Ba3 H9 Li2 Na1 [P-3m1]
functional: r²SCAN
heat capacity C_v at 50 K: 51 J/(mol K)
heat capacity C_v at 100 K: 93 J/(mol K)
heat capacity C_v at 200 K: 165 J/(mol K)
heat capacity C_v at 298 K: 224 J/(mol K)
heat capacity C_v at 600 K: 316 J/(mol K)
heat capacity C_v at 1000 K: 351 J/(mol K)

Ca3 N1 Sb1 [Pm-3m]
functional: r²SCAN
heat capacity C_v at 50 K: 31.0 J/(mol K)
heat capacity C_v at 100 K: 69.0 J/(mol K)
heat capacity C_v at 200 K: 102.0 J/(mol K)
heat capacity C_v at 298 K: 113.0 J/(mol K)
heat capacity C_v at 600 K: 121.5 J/(mol K)
heat capacity C_v at 1000 K: 123.5 J/(mol K)

Au1 Ga1 [Pnma]
functional: r²SCAN
heat capacity C_v at 50 K: 25.2 J/(mol K)
heat capacity C_v at 100 K: 39.8 J/(mol K)
heat capacity C_v at 200 K: 46.8 J/(mol K)
heat capacity C_v at 298 K: 48.4 J/(mol K)
heat capacity C_v at 600 K: 49.6 J/(mol K)
heat capacity C_v at 1000 K: 49.8 J/(mol K)

monoclinic gallium(III) selenide (Ga2Se3)
functional: r²SCAN
heat capacity C_v at 50 K: 43.0 J/(mol K)
heat capacity C_v at 100 K: 81.5 J/(mol K)
heat capacity C_v at 200 K: 110.0 J/(mol K)
heat capacity C_v at 298 K: 117.5 J/(mol K)
heat capacity C_v at 600 K: 123.0 J/(mol K)
heat capacity C_v at 1000 K: 124.0 J/(mol K)
measured: Ga2Se3 (cubic zinc blende with disordered cation vacancies, F-43m): heat capacity = 120.6 J/(mol K) (powder, 298 K, Tian-Calvet and relaxation calorimetry)